Simulation summary

SevenNet-l3i5 (machine-learned potential) gives Mo<sub>3</sub>Nb<sub>7</sub> (C2/m, No. 12) a mean atomic volume of 17.6 Å3/atom.
r²SCAN+rVV10 predicts that La<sub>2</sub>GeAt<sub>2</sub> (P-3m1, No. 164) has a mean atomic volume of 39.0 Å3/atom.
PET-OMAD-S (machine-learned potential) gives stannite Cu<sub>2</sub>HgGeS<sub>4</sub> (+0.5% (110) biaxial strain) a mean atomic volume of 19.5 Å3/atom. Measurements on unstrained Cu2HgGeS4 (I-42m) find a volume of 19.84 Å³/atom (diffraction).
DFT-r2SCAN predicts that Pb<sub>2</sub>YTaO<sub>6</sub> (C2/m, No. 12) has a mean atomic volume of 14.4 Å3/atom.
PET-OMat-S (machine-learned potential) gives AuSn<sub>2</sub>Bi (P2<sub>1</sub>/m, No. 11) a mean atomic volume of 26.3 Å3/atom.
MACE-MPA-0 (machine-learned potential) predicts that Zr<sub>6</sub>MnInBi (P-6, No. 174) has a mean atomic volume of 22.2 Å3/atom.
DFT-r2SCAN gives Hf<sub>5</sub>Re<sub>3</sub>Hg<sub>3</sub> (I4mm, No. 107) a mean atomic volume of 19.2 Å3/atom.
DFT-r2SCAN gives a substitutionally disordered alloy of IrAs<sub>1.5</sub>Sb<sub>1.5</sub> (Im-3, No. 204) a mean atomic volume of 22.3 Å3/atom.
r²SCAN+rVV10 gives FrCm<sub>2</sub>Cl<sub>8</sub> (Cmmm, No. 65) a mean atomic volume of 28.2 Å3/atom.
DFT-r2SCAN predicts that Sc<sub>2</sub>AgSn (Fm-3m, No. 225) has a mean atomic volume of 21.1 Å3/atom.
r²SCAN+rVV10 gives Zn<sub>3</sub>AsAt<sub>3</sub> (Pm, No. 6) a mean atomic volume of 32.1 Å3/atom.
DFT-HSE06 gives barium aluminum niobate (Fm-3m, No. 225) (+2% (111) biaxial strain) a mean atomic volume of 12.9 Å3/atom.
DFT-r2SCAN gives HoTm (P-6m2, No. 187) a mean atomic volume of 31.2 Å3/atom.
CHGNet 0.3.0 (machine-learned potential) predicts that SiSe2 (I-42d) (at 6 GPa) (remark: doubtful: it relaxed to a cell whose proportions differ from the given one's by over 8%) has a mean atomic volume of 21.6 Å3/atom. As measured, SiSe2 (Ibam) at ambient pressure has a volume of 28.25 Å³/atom (diffraction).
DFT-r2SCAN gives SrZrO3 (R-3) a mean atomic volume of 15.0 Å3/atom. Measurements on SrZrO3 (Pnma) find a volume of 13.79 Å³/atom (diffraction).
rev-vdW-DF2 gives CeSnO<sub>4</sub> (R-3m, No. 166) (superlattice period 1 + 1) a mean atomic volume of 12.8 Å3/atom.
r²SCAN+rVV10 predicts that KCd<sub>4</sub>BiAs<sub>4</sub> (P2/m, No. 10) has a mean atomic volume of 25.3 Å3/atom.
r²SCAN+rVV10 predicts that WC-type HfS (P-6m2) has a mean atomic volume of 17.0 Å3/atom.
DFT-PBEsol gives BaNi2Ge2 (Fmmm) a mean atomic volume of 19.4 Å3/atom.
PET-MAD-S 1.6 (machine-learned potential) predicts that AgCu<sub>2</sub>Al (Ama2, No. 40) has a mean atomic volume of 13.6 Å3/atom.
SevenNet-l3i5+D3(BJ) (machine-learned potential) gives tetracyanoethylene (P2<sub>1</sub>/c, No. 14) (-0.8% (010) biaxial strain) a mean atomic volume of 15.3 Å3/atom.
DFT-r2SCAN predicts that MgPuO<sub>4</sub> (P2<sub>1</sub>/c, No. 14) has a mean atomic volume of 12.8 Å3/atom.
LAK predicts that ScInS<sub>2</sub> (R3m, No. 160) has a mean atomic volume of 24.9 Å3/atom.
r²SCAN+D3(BJ) predicts that vanadium pentasulfide (P2<sub>1</sub>/m, No. 11) has a mean atomic volume of 20.1 Å3/atom.